First-principles data

| compound | method | remark | result | experimental value |
|---|---|---|---|---|
| a-Hf-Nb-O (cation ratio Hf:Nb = 70:30) | r2SCAN+rVV10 | a learned potential made the glass | phonon entropy at 300 K 2.37 k_B per atom; zero point energy E_ZP 69.6 meV per atom | - |
| minium (Pb₃O₄) | r2SCAN meta-GGA | - | Cv (T = 50 K) 51.1 J/(mol K); Cv (T = 100 K) 86.1 J/(mol K); Cv (T = 200 K) 128.8 J/(mol K); Cv (T = 298 K) 149.1 J/(mol K); Cv (T = 600 K) 167.3 J/(mol K); Cv (T = 1000 K) 172.2 J/(mol K) | heat capacity 146.9 J/(mol K) (298.15 K, evaluated table of thermochemical data) |